First-principles data

r2SCAN meta-GGA gives ZnAuZr2 (space group Amm2) an intraband plasma frequency of 3.55 eV, an rms band velocity at the Fermi level of 3.20 ×10⁵ m/s, a resistivity–mean free path product (ρλ) of 13.3 ×10⁻¹⁶ Ω m², a lowest free-carrier plasma energy of 2.37 eV, a Drude plasma energy (maximum over directions) of 4.06 eV and a resistivity–mean free path product along the best axis of 10.3 ×10⁻¹⁶ Ω m².

r2SCAN meta-GGA gives SrRhPtGa2 (space group I-4m2) a DOS(EF) of 0.37 per eV per atom.

r2SCAN meta-GGA gives barium zirconate (space group R-3) a magnitude of the Zr quadrupole coupling constant of 6.78 MHz, a highest pure quadrupole resonance frequency of zirconium of 2.04 MHz, an electric field gradient Vzz at O of 1.69 ×10²¹ V/m², a ηQ(O) of 0.26, a magnitude of the O quadrupole coupling constant of 1.05 MHz and a highest pure quadrupole resonance frequency of oxygen of 0.310 MHz.

r²SCAN+rVV10 shifted to the HSE06 gap gives PbS3 (space group P21/m) a refractive index nb at 589 nm of 3.37, a n (λ = 589 nm, E at 5° to c) of 3.42 and a refractive index at 589 nm nearly normal to the bc plane of 3.59.

DFT (PBEsol) gives Ni substituting for Cu (next to 1 Co, 1 Cu and 6 Sn) in CoAu2Cu3Sn6 (space group P3m1) (1 in 9) a ΔE_sub of -0.4 eV.

r2SCAN meta-GGA predicts that CsLaSe2O8 (space group P-3) has a hull distance of 45 meV per atom, a cohesive energy of 4.38 eV per atom and a ρ of 3.75 g/cm3.

DD-r²SCANH predicts that barium tellurite (space group P21/m) has a calculated smallest direct gap of 4.945 eV. In the lab, BaTeO3 (P21/m) shows a smallest direct gap of 3.8 eV (powder, diffuse reflectance).

r²SCAN+rVV10 predicts that C16H14CaO8 (space group C2/c) has a hull distance of 184 meV per atom, a cohesive energy of 5.22 eV per atom and a ρ of 1.58 g/cm3.